With r2SCAN meta-GGA, we obtain for Y2W2Ge2C [C2/m] a C_abs/V of a small sphere in water (400–700 nm) of 13 μm²/μm³ and a C_abs/V of a small sphere in water (700–1350 nm) of 5.4 μm²/μm³.
Calculations on rhombohedral CrFe3O24P6Sb2 [R3] with r²SCAN+U yield a magnetization of 0.050 T.
Calculations on rhombohedral IrNiPt2 [R3m] with r2SCAN meta-GGA yield a maximum spin moment within an atomic sphere of 0.87 μ_B.
Calculations on orthorhombic Al5Ge4Rh2SnY6 [Amm2] with rev-vdW-DF2 (remark: doubtful: it includes the strain energy of another functional's geometry) yield a ΔEf of -0.83 eV atom⁻¹.
With r2SCAN meta-GGA, we obtain for U2Tc3Si5 [P4/mnc] an elastic shear modulus of 76.0 GPa, a modulus of elasticity of 197 GPa, a Poisson's ratio ν of 0.30, a density of 9.18 g/cm^3, a bulk modulus of elasticity of 162 GPa and an AU of 0.48.
Calculations on triclinic Lu2O7V2 [P1] with r²SCAN+U yield an electron DOS effective mass of 7.3 m_e, an effective density of states for electrons at T = 300 K of 4.9e+20 per cm³, an energy separation to the next conduction band of the same spin of 0.06 eV, an energy separation to the opposite-spin conduction band minimum of 0.69 eV, a mh of 3.0 m_e and a mh* (DOS) of 2.2 m_e.
With r²SCAN+U, we obtain for orthorhombic CuMgO6Pt2 [Cmmm] a minimum copper–oxygen bond distance d_min of 1.90 Å, a minimum platinum–oxygen bond distance d_min of 2.01 Å and a minimum magnesium–oxygen bond distance d_min of 2.13 Å.
With HSE06 hybrid DFT, we obtain for rhombohedral BiS3Sc [R3c] (+1.6% [1-100] uniaxial strain, lateral dimensions fixed) (remark: without LO-TO splitting) a top zone-centre optical mode of 339 cm-1.
With BEEF-vdW, we obtain for cubic Laves phase Cr2Ta a volume per atom of 13.9 Å3/atom. When Cr2Ta (P63/mmc) is measured, the volume is 14.11 Å³/atom (diffraction).
With AM05, we obtain for Sn substituting for Pd in δ-Pd2Al3 [P-3m1] (1 in 18) a density of states N(E) averaged over approximately EF ± 0.4 eV of 0.222 states/eV per atom.
Calculations on interstitial H (H_i) in monoclinic MgSO4·H2O [C2/c] with r²SCAN with HSE06 band edges yield a charge-state transition level (1+/1−) referenced to the VBM of 3.99 eV and a charge-state transition level (1+/1−) under the CBM of 3.68 eV.
Calculations on trigonal BaCa2Se3 [P-3m1] (calculated at 600 K) with r²SCAN+rVV10 yield a lattice thermal conductivity κL of an individual 100 nm crystallite along the a axis of 2.1 W/m·K, a lattice thermal conductivity κL of an individual 100 nm crystallite along the b axis of 2.1 W/m·K and a phonon thermal conductivity in the c direction inside one 100 nm grain of 1.6 W/m·K.
Calculations on monoclinic AsCLi2O7V [P21/m] with r²SCAN shifted to the HSE06 gap yield an E_onset (direct absorption, α = 1/μm) of 3.60 eV, a calculated absorption onset energy minus bandgap of 0.42 eV, an E_onset (direct absorption, α = 10/μm) of 5.52 eV, a direct optical absorption coefficient α at λ = 589 nm of 0.00 per μm and an ideal solar cell efficiency η (thickness L = 0.5 μm, direct absorption) of 0.7 %.
With r2SCAN meta-GGA, we obtain for monoclinic Ba4BrIP2 [P2/m] a frequency of the lowest Γ-point optical mode (negative values denote imaginary frequencies) of 49.13 cm-1, an average high-frequency dielectric constant of 5.108 and an isotropically averaged refractive index n(λ → ∞) of 2.260.
Calculations on hole transport in trigonal Ba2NiO6Pt [P-3m1] with r²SCAN+U + spin-orbit coupling (remark: The undoped crystal's own electrons and holes change the coefficient by 10 μV/K or more up to 10¹⁹ per cm³ at 900 K, and the second set's often at heavier doping and lower temperature too. Those values, of which some even have their sign reversed, hang on the gap, and on giving electrons and holes the same relaxation time. HSE06 gives these bands a gap of 2.47 eV; The holes are so heavy that they may hop rather than move in bands, which the calculation assumes) yield a S (900 K, doping 1e+18 cm⁻³) of -332 μV/K, a S (900 K, doping 1e+19 cm⁻³) of 568 μV/K, a S (900 K, doping 1e+20 cm⁻³) of 447 μV/K and a S (900 K, doping 1e+21 cm⁻³) of 248 μV/K.
Calculations on orthorhombic Fe3Zn13 [Amm2] with r2SCAN meta-GGA yield a magnetic moment of 0.00 Bohr magnetons per atom.